Simulation summary

tin vanadium oxide SnV3O8 in #1, at 600 K
functional: r²SCAN+U
frequency at which the normalised accumulated lattice thermal conductivity reaches 50%: 84 cm-1
frequency at which the normalised accumulated lattice thermal conductivity reaches 90%: 259 cm-1

B2O3 in P212121
functional: r2SCAN
cell volume per atom: 7.2 Å³/atom
observed: B2O3 (P3121): volume = 9.05 Å³/atom (diffraction)

Sc-Ni-Al compound Sc3Ni2Al in #123
functional: PBEsol+DMFT
computed E_gap: 0.00 eV

yttrium cobalt chromium oxide Y2CoCrO6 in #148
functional: PBEsol
ΔE_f: -2.58 eV atom⁻¹

KNaMg2Si4O10F2 in #5
functional: a hybrid's calculation of manganese's light (HSE06 ΔSCF on r²SCAN+U's structure, scaled to measurement)
photon energy of Mn(II) emission: 1.716 eV

C2H2O4Pb (lead diformate) in #19
functional: r²SCAN+rVV10 and r²SCAN
remark: signs depend on the cell's orientation
piezoelectric stress constant (e14): -0.10 C m⁻²
piezoelectric stress constant (e25): 0.09 C m⁻²
piezoelectric stress constant (e36): -0.33 C m⁻²

niobium zinc nitride Nb2ZnN in #63, (011) surface
functional: r2SCAN
specific surface energy: 2.09 J m-2

Ba2Sr3Ag4 in P21/c
functional: r2SCAN
Ba-site V_zz: 3.41 ×10²¹ V/m²
EFG asymmetry (Ba): 0.83
magnitude of the Ba quadrupole coupling constant: 19.5 MHz
maximum barium nuclear quadrupole resonance (NQR) frequency: 10.8 MHz

CdTiO3 (cadmium metatitanate) in #62
functional: r2SCAN
computed E_gap: 2.61 eV
observed: band gap = 2.8 eV (powder, diffuse reflectance)

titanium iron antimonide Ti2Fe3Sb2 in #160
functional: PBEsol
elastic-constant Debye temperature T_D: 473.1 K

Li3BO3 in P21/c, holes
functional: HSE06 + spin-orbit coupling
thermoelectric power (TEP) at 900 K with doping of 1e+18 per cubic centimetre: 812 uV/K
thermoelectric power (TEP) at 900 K with doping of 1e+19 per cubic centimetre: 614 uV/K
thermoelectric power (TEP) at 900 K with doping of 1e+20 per cubic centimetre: 415 uV/K
thermoelectric power (TEP) at 900 K with doping of 1e+21 per cubic centimetre: 218 uV/K

Mn-Fe-Pt-Ni compound Mn3Fe3PtNi in #99
functional: WC
density of states N(E) averaged over approximately E_F ± 0.2 eV: 1.470 states/eV per atom
degree of spin polarisation around E_F: -12.96 %
maximum local spin moment: 3.213 Bohr magnetons

PdN4H12I8 in #11
functional: r²SCAN+rVV10
ΔE_f: -0.34 eV atom⁻¹

SbAs3 in #160
functional: HSE06
computed fundamental gap including spin–orbit effects: 0.00 eV

neodymium ruthenium boride NdRu3B2 in #191
functional: r2SCAN
Ru-site V_zz: -6.47 ×10²¹ V/m²
EFG asymmetry (Ru): 0.96
magnitude of the Ru quadrupole coupling constant: 72.0 MHz
maximum ruthenium nuclear quadrupole resonance (NQR) frequency: 19.1 MHz
B-site V_zz: -0.14 ×10²¹ V/m²
EFG asymmetry (B): 0.00

In4AlP4Sb in #44
functional: GAM
computed E_gap: 0.27 eV

GeBiF5 in #15
functional: LC-ωPBE
computed E_gap: 9.08 eV

Ca-Cu-Al compound CaCu6Al5 in #70
functional: r2SCAN
reflectance (λ = 450 nm): 60 %
reflectance (λ = 550 nm): 63 %
reflectance (λ = 633 nm): 62 %
reflectance (λ = 650 nm): 62 %

Ca4Sb2O(001) (I4/mmm) on top of SnO2(100) (P42/mnm), fit 2
functional: r²SCAN+rVV10 with HSE06 band edges
barrier height for holes going from the film to the substrate: 2.67 eV
barrier height for electrons going from the substrate to the film: 1.18 eV

rubidium manganese phosphide RbMnP in #129
functional: r²SCAN + spin-orbit coupling
magnetocrystalline anisotropy K: 0.33 MJ/m³
magnetic anisotropy energy (MAE): 0.15 meV per magnetic atom

mazorite (tribasic barium phosphate)
functional: r²SCAN+rVV10
maximum acousto-optic figure of merit M_2 for longitudinal waves: 1.23 10⁻¹⁵ s³/kg
highest value of the Brillouin figure n⁷p²/(ρv): 44.1 10⁻⁹ m² s/kg
pressure dependence of the mean index of refraction d⟨n⟩/dP: 4.60 10⁻³ per GPa
max. stress optical coefficient (SOC): 2.23 per TPa

La6Mg5Sb in Cmmm
functional: r2SCAN
bulk resistivity times mean free path along the axis where the product is largest: 40.8 ×10⁻¹⁶ Ω m²

KEu(NH2)3 in #14
functional: r2SCAN
K 3p electron count per atom (filled states): 5.9
occupied K 3p band centre relative to E_F: -16.37 eV
Eu 5d electron count per atom (filled states): 0.9
occupied Eu 5d band centre relative to E_F: -5.17 eV
Eu 4f electron count per atom (filled states): 6.9
occupied Eu 4f band centre relative to E_F: -0.29 eV

Ti2MnCo in P4/mmm
functional: r2SCAN
bulk resistivity times mean free path along the axis where the product is largest: 25.8 ×10⁻¹⁶ Ω m²

niobium palladium selenide NbPdSe5 in #63
functional: r²SCAN+rVV10
nearest-neighbour bond length d(Pd–Se): 2.50 Å
nearest-neighbour bond length d(Nb–Se): 2.63 Å

cadmium nickel chloride CdNiCl4 in #12
functional: r²SCAN+U+rVV10
electron band mass: 6.80 m₀

MgIn contact to 3C-SiC(001)
functional: r²SCAN with HSE06 band edges
remark: this method failed its lab check
n-type Schottky barrier: 0.27 eV
p-type Schottky barrier: 1.95 eV

Na2S2O5 in P21/c
functional: r2SCAN
density of states effective mass for electrons: 2.8 m₀
electron effective density of states (Nc) at room temperature: 1.2e+20 cm⁻³
energy of the next conduction band above the lowest one: 0.00 eV
hole effective mass m_p*: 47 m₀
m*_DOS,h: 22 m₀
VB effective density of states at room temperature: 2.6e+21 cm⁻³

Mo2GaC MAX phase in P63/mmc, Hf substituting for Mo, 1 in 16
functional: r2SCAN
density of states N(E) averaged over approximately E_F ± 0.4 eV: 0.555 states/eV per atom

ZnTe (zinc telluride) in #216, chlorine-for-tellurium substitution (Cl_Te)
functional: DD-RSH-CAM
transition level ε(1−/1+) measured from the VBM: 2.06 eV
transition level ε(1−/1+) measured down from the CBM: 0.74 eV

(11-20)-oriented Sc6GeS5 surface in #182
functional: r2SCAN
r2SCAN energy change on adsorption of NH3 without dissociation: -1.12 eV

SnGe4C in Cm, -1% uniaxial strain along [001]
functional: r2SCAN
cell volume per atom: 20.3 Å³/atom